Calculated properties

SrLaTiO4 (space group Fmm2); r²SCAN+U; ρ_calc: 5.74 g/cm3; ΔE vs. competing phases: 23 meV atom⁻¹
MgGeN2 (space group R3m); HSE06@PBE; computed energy band gap: 1.45 eV [observed: MgGeN2 (Pna21): band gap = 4.28 eV (film, optical transmittance)]
CaThV2O8 (space group I-4m2); r2SCAN; heat of formation: -3.23 eV/atom
VOsBe (space group Pnma); r2SCAN; ρ_calc: 11.57 g/cm3; atomization energy per atom: 5.75 eV/atom; density of states at the Fermi level: 0.491 per eV per atom
CoRh2Se4 (space group Fd-3m), transition: Néel; r²SCAN fit to orders, mean field; Néel temperature in the mean-field approximation from a fit to the energies of magnetic configurations: 459 K
Zr5Sn3S (space group P63/mcm); r2SCAN; ρ_calc: 7.38 g/cm3; ΔE vs. competing phases: -69 meV atom⁻¹; atomization energy per atom: 5.56 eV/atom; density of states at the Fermi level: 0.40 per eV per atom
NaSH·H2O (space group Cc); r2SCAN; volume per atom: 14.8 A^3/atom
Li8Te3O (space group Pm-3m); PBEsol; mean clamped-ion dielectric constant: 5.104; zero-frequency electronic refractive index (directional average): 2.259; birefringence Δn (ne − no): 0.000
zirconium tin carbide MAX phase; r2SCAN; ρ_calc: 7.20 g/cm3; density of states at the Fermi level: 0.37 per eV per atom [observed: density = 7.16 g/cm³]
fluorite-type lutetium dihydride (space group Fm-3m); vdW-DF-cx; frequency of the lowest Γ-point optical mode (negative values denote imaginary frequencies): 1008 1/cm
SrCo3O6 (space group P-31c); r²SCAN+U; ρ_calc: 4.99 g/cm3; ΔE vs. competing phases: 11 meV atom⁻¹
FrHg2 (space group Imma); r²SCAN, for the best-conducting or the mean polarisation (remark: above a zero of ε1 at 1.76 eV that is too damped to count); lowest plasmon energy (best-conducting or mean polarization): 6.12 eV
Cs7Li2Si2O8 (space group P-1); PBE; magnetic moment: 0.00 Bohr magnetons per atom
Li2MoOsAl4 (space group P4/mmm); PBEsol; ρ_calc: 6.06 g/cm3; density of states at the Fermi level: 0.46 per eV per atom
CaMg2Al20 (space group P4/nmm), pH: 7; a Pourbaix diagram (r²SCAN, with tabulated energies of ions and oxides); Pourbaix decomposition energy at pH 7 and 0 V: 4.54 eV/atom; mole fraction of constituent elements other than O and H leached or evolved as gas at 0 V, pH 7: 13 %
fluorite CdF2 (space group Fm-3m), +1.5% biaxial strain in the (001) plane; PBEsol; frequency of the lowest Γ-point optical mode (negative values denote imaginary frequencies): 202.2 1/cm
Al3N2P (space group Imm2); PBEsol; frequency of the lowest Γ-point optical mode (negative values denote imaginary frequencies): 179.7 1/cm
ordered YSe0.5S0.5 (space group P4/mmm); PET-OMAD-S (machine-learned potential); compression modulus: 95 GPa
zincblende beryllium selenide, (001) in-plane biaxial strain of -2.25%, no out-of-plane cell relaxation; GFN1-xTB (tight binding); strain-induced change in total energy: 11.86 meV atom⁻¹; mean in-plane normal stress in the tension-positive convention: -5.231 GPa
NaTmTe2 (space group R-3m); r2SCAN; heat of formation: -1.55 eV/atom
LuAgOTe (space group P4/nmm); r²SCAN+rVV10; ρ_calc: 9.12 g/cm3; atomization energy per atom: 5.26 eV/atom
Zr2HfCN2 (space group I4/mmm); r2SCAN; compression modulus: 258 GPa
CaMg2Sb2 (space group P-3m1), -0.5% biaxial strain in the (0001) plane; PET-OMAD-S+D3(BJ) (machine-learned potential); strain-induced change in total energy: 0.426 meV atom⁻¹; mean in-plane normal stress in the tension-positive convention: -0.520 GPa
Ra2LuBiO6 (space group Fm-3m); a calculation of effective masses (r²SCAN on HSE06's structure, without spin-orbit coupling); ⟨mh*⟩: 1.30 m0; DOS effective mass of electrons mde: 0.31 m0; smallest principal value of the conduction-band effective mass tensor: 0.32 m0; electron effective mass in the heaviest direction: 0.32 m0; CB to CB+1 separation ΔE at the CBM k-point: 3.50 eV; DOS effective mass md* for holes: 13.01 m0
Li2VO2 (space group P-3m1); r2SCAN; ρ_calc: 3.73 g/cm3; ΔE vs. competing phases: 100 meV atom⁻¹; atomization energy per atom: 4.77 eV/atom
CuCd2InSe4 (space group I-42m); HSEsol; volume per atom: 25.9 A^3/atom
Na2GeSeCl2 (space group Pmn21); evGW0 from r²SCAN; Eg^dir (evGW₀): 1.35 eV
vulcanite CuTe (space group Pmmn), sheet, 2 layers; rVV10; cleaving energy: 0.43 J/m2
GaAlAsSb (space group P3m1), (11-20) slab, 8.4 Å slab; PET-OMAD-S (machine-learned potential); E_surf: 0.49 J/m2
MgPt (space group P4/mmm); isotropic Eliashberg theory in PBEsol; isotropic Eliashberg Tc: 0.0 K
RbCl5 (space group I4/mmm); G0W0 from r²SCAN (with r²SCAN's spin-orbit coupling added); computed G0W0+SOC direct band gap: 4.10 eV; computed direct QP gap minus fundamental QP gap (G_0W_0, SOC included): 0.02 eV
Cs2LiScBr6 (space group P63mc); HSE06; computed energy band gap: 4.43 eV